Calculations on Fe substituting for Ni in CaNi2Zn3 (P6/mmm) (1 in 12) with r2SCAN yield a spin polarisation near the Fermi level of -2.84 %, a net spin moment of the cell of 1.704 μB and a largest spin moment on one atom of 2.611 μB. Calculations on RbCd<sub>2</sub>F<sub>5</sub> (Immm) with r2SCAN yield an energy above hull of 29 meV/atom, a cohesive energy of 3.51 eV/atom and a density of 5.57 g/cm³. With r2SCAN+rVV10, we obtain for the bismuth oxyiodide/Mo<sub>0.5</sub>W<sub>0.5</sub>Se<sub>2</sub> vdW heterojunction a binding energy of 13.96 meV/Å², a spacing of 3.647 Å and an interface dipole of -0.068 eV. Calculations on SrTa2Ir2 (I4/mmm) with r2SCAN yield a field gradient Vzz (Sr) of 3.10 ×10²¹ V/m², a field gradient's asymmetry (Sr) of 0.00, a quadrupole coupling size (Sr) of 22.9 MHz, a highest NQR line (Sr) of 3.81 MHz, a field gradient Vzz (Ta) of 25.6 ×10²¹ V/m² and a field gradient's asymmetry (Ta) of 0.00. Calculations on n-type carriers in Rb<sub>2</sub>AgPS<sub>4</sub> (P-1) with HSE06+SOC yield a Seebeck coefficient at 300 K (doping 1e+18 per cm³) of -533 μV/K, a Seebeck coefficient at 300 K (doping 1e+19 per cm³) of -340 μV/K, a Seebeck coefficient at 300 K (doping 1e+20 per cm³) of -173 μV/K and a Seebeck coefficient at 300 K (doping 1e+21 per cm³) of -44 μV/K. Calculations on the (20-21) surface of D024 ThPd<sub>3</sub> with r2SCAN yield a surface energy of 1.5 J/m2. With HISS, we obtain for CaGdSeS (P4mm) (remark: not the ground state) a volume of 24 Å³/atom. Calculations on ScMgAuIn (F-43m) with r2SCAN yield a nearest neighbours (Mg–Au) of 2.96 Å, a nearest neighbours (Mg–In) of 2.96 Å and a nearest neighbours (Sc–Au) of 2.96 Å. Calculations on Sr4HgF10 (I4/m) with r2SCAN yield an energy above hull of 6 meV/atom, a cohesive energy of 4.80 eV/atom, a density of 5.20 g/cm³ and a formation energy with spin-orbit coupling of -3.705 eV/atom. Calculations on CaNiRhGe<sub>2</sub> (I-4m2) with r2SCAN yield a wavelength (dip in reflectance) of 510 nm and a reflectance (dip in reflectance) of 39 %. Calculations on RbCON4H (P-1) with r2SCAN yield a static dielectric constant of 5. With AMSET without the carriers' screening of phonons (r2SCAN's bands fitted to HSE06's, with spin-orbit coupling), we obtain for Mg<sub>2</sub>TeSe (R3m) a share of polar phonons in the pure crystal's scattering of holes at 600 K of 87 %, a ratio of the best axis's peak power factor with holes at 600 K by AMSET to the worst axis's at that doping of 110.1, a peak power factor with holes at 600 K by AMSET along the best axis of 6.4 μW/(cm K²), a conductivity with 10¹⁹ holes per cm³ at 600 K by AMSET of 15 S/cm and a mobility with 10¹⁹ holes per cm³ at 600 K by AMSET of 10 cm²/(V s). Calculations on Ag<sub>2</sub>TeCl<sub>6</sub> (R-3) with HSE06+D3(BJ) yield a calculated smallest direct gap of 3.672 eV. Calculations on CaRuSb<sub>2</sub> (P4/nmm) with r2SCAN yield a calculated band gap of 0.0 eV. With r2SCAN+rVV10 shifted to the HSE06 gap, we obtain for Tl<sub>2</sub>Cd<sub>3</sub>Cl<sub>8</sub> (C2/m) a refractive index at 589 nm (along b) of 1.89, a refractive index at 589 nm (at 7° from c) of 1.90 and a refractive index at 589 nm (nearly perpendicular to the bc plane) of 1.93. With r2SCAN+rVV10, we obtain for I4/mmm Ba4As2O(001) on Ia-3d Y3Al5O12(100) a work of separation of 1.52 J/m², a shortest distance across of 2.43 Å and an interface dipole of -0.570 eV. With PBEsol, we obtain for PtCo<sub>2</sub>PdNi<sub>4</sub> (Pmmm) (-1% axial strain in the [100] direction) a longest distance from Ni to its first shell of neighbours of 2.560 Å and a mean transverse strain of 0.388 %. With LDA, we obtain for neutral H<sub>i</sub> in CuAsO<sub>4</sub> (I-4) (24-atom supercell) (remark: doubtful: the run may have ended in a false, metastable or unconverged electronic or spin state) a calculated widest gap near the Fermi level of 2.361 eV and a calculated gap between filled and empty levels of 0.000 eV. Calculations on SrMnNpO<sub>5</sub> (P-1) with r2SCAN+U yield a sizes of spin moments (with spin-orbit coupling, Mn) of 3.93 μB, a sizes of spin moments (with spin-orbit coupling, Np) of 1.09 μB and a net spin moment (with spin-orbit coupling) of 5.93 μB per formula unit. Calculations on FeRhGa2 (I4/mmm) (j: 0.65, double counting: fixed, bands: r2scan, kelvin: 600) with r2SCAN+DMFT at 600 K with J = 0.65 eV and a fixed double counting yield a magnetic ions' share of the states at the poorer edge of the gap by DMFT, taken as 0 if there is no gap or a wide band sets it of 0.00 %. Calculations on Gd2S3-type Y2O3 (Pnma) with PET-OMat-S (machine-learned potential) yield a volume of 13 Å³/atom. In experiments on Y2O3 (Ia-3), the volume is 14.87 Å³/atom (diffraction). With HSE06, we obtain for AgMgHgAlO<sub>4</sub> (P2/m) a calculated least direct gap of 2.64 eV and a calculated band gap with spin-orbit coupling of 2.19 eV. With r2SCAN with HSE06 band edges, we obtain for Cu<sub>i</sub> in InF<sub>3</sub> (R-3c) (in the growth limit that most favours this defect) (remark: further charges may be stable) a formation energy with Fermi level at valence band top (charge +3) of -8.03 eV, a formation energy with Fermi level at valence band top (charge +2) of -7.27 eV and a formation energy with Fermi level at valence band top (charge +1) of -3.58 eV. With r2SCAN+rVV10, we obtain for C<sub>7</sub>H<sub>7</sub>ClN<sub>2</sub> (P-1) an electron density of states mass of 2.9 m_e, an effective density of conduction states at 300 K of 1.2e+20 per cm³, a distance to the next conduction band of 0.05 eV, a hole mass of 2.1 m_e, a hole density of states mass of 3.8 m_e and an effective density of valence states at 300 K of 1.9e+20 per cm³. Calculations on the (110) surface of Ni<sub>2</sub>AlO<sub>4</sub> (Fd-3m) (top layer NiO<sub>2</sub>, then NiAlO<sub>2</sub> and, on the other side, top layer NiAlO<sub>2</sub>, then NiO<sub>2</sub>) with r2SCAN yield a mean surface energy of 1.83 J/m² and a mean tensile surface stress averaged over directions of 0.3 N/m. Calculations on Pd<sub>3</sub>Au<sub>2</sub>In<sub>2</sub> (C2/m) with r2SCAN yield a formation energy of -0.4 eV/atom. Calculations on C<sub>16</sub>H<sub>26</sub>Cl<sub>2</sub>N<sub>2</sub>O<sub>16</sub> (P-1) with r2SCAN+rVV10 yield an elastic constant (C45) of 3.4 GPa, an elastic constant (C46) of -2.0 GPa and an elastic constant (C56) of -0.5 GPa. Calculations on electrons in Hf2RuPdSb2 (I-42d) with HSE06+SOC yield a Seebeck coefficient at 900 K (doping 1e+18 per cm³) of -607 μV/K, a Seebeck coefficient at 900 K (doping 1e+19 per cm³) of -460 μV/K, a Seebeck coefficient at 900 K (doping 1e+20 per cm³) of -268 μV/K and a Seebeck coefficient at 900 K (doping 1e+21 per cm³) of -111 μV/K. With r2SCAN, we obtain for Cr<sub>3</sub>RhN (Pm-3m) a bulk modulus of 161 GPa. Calculations on YMoN3 (Pmc21) with PBEsol yield a hole mass (harmonic mean over directions) of 1.052 m_e, a shear modulus (Hill average) of 72.90 GPa, a Young's modulus (Hill average) of 188.6 GPa, a Poisson's ratio (Hill average) of 0.294 and a longitudinal speed of sound in a polycrystal of 6.474 km/s. With r2SCAN, we obtain for Pd<sub>2</sub>Ag<sub>3</sub>Au<sub>4</sub> (C2/m) an elastic constant (C11) of 191 GPa, an elastic constant (C12) of 129 GPa, an elastic constant (C13) of 109 GPa, an elastic constant (C22) of 171 GPa, an elastic constant (C23) of 128 GPa and an elastic constant (C33) of 183 GPa. Calculations on n-type carriers in CaRh<sub>2</sub>O<sub>4</sub> (Pnma) with r2SCAN+SOC (remark: The undoped crystal's own electrons and holes change the coefficient by 10 μV/K or more up to 10¹⁸ per cm³ at 900 K, and the second set's often at heavier doping and lower temperature too. Those values hang on the gap, and on giving electrons and holes the same relaxation time. r2SCAN usually makes a gap too narrow. HSE06 gives these bands a gap of 2.76 eV) yield a highest power factor over relaxation time (300 K) of 9.7 ×10¹⁰ W/(m K² s), a highest power factor over relaxation time (600 K) of 22 ×10¹⁰ W/(m K² s) and a highest power factor over relaxation time (900 K) of 30 ×10¹⁰ W/(m K² s).